Sn(SO4)Cl2 (space group P4/n) by r²SCAN+rVV10 -> net spin moment 0.00 Bohr magnetons per atom
Ti4C3N (space group Pm-3m) by r2SCAN meta-GGA -> computed band gap 0.00 eV
Al3AsSb2 (space group I-4m2), on the lattice of Al3PSb2 by DFT (PBEsol) -> average nearest-neighbour interatomic distance 2.543 Å, mean As-site bond distance (CN = 4) 2.479 Å
BAlN2 (space group P-4m2) by PBEsol on HSE06 bands with spin–orbit coupling -> μ_n (∥ c, T = 300 K) 433.1 cm²/Vs, hole mobility at 300 K averaged over x, y and z 90.22 cm²/Vs, μ_h in the basal plane at 300 K 102.8 cm²/Vs, μ_h along c at 300 K 65.08 cm²/Vs
FeRhPtCu (space group P4mm) by r2SCAN meta-GGA -> bulk modulus B_0 217 GPa
3C-SiC (space group F-43m) by DFT (PBE) (remark: without LO-TO splitting) -> highest Γ-point phonon frequency 798 1/cm [measured: highest zone-centre phonon 797.5 cm⁻¹ (3C (zinc blende), 292 K, FTIR reflectance)]
α-MoB2 (space group P6/mmm), P = 15 GPa by DFT-LDA -> V/N 8.1 Å3/atom [measured: MoB2 (P6/mmm) at ambient pressure: volume 8.14 Å³/atom (diffraction)]
cristobalite-like BPO4 by DFT (PBE) (remark: doubtful: it includes the strain energy of another functional's geometry) -> enthalpy of formation -2.23 eV per atom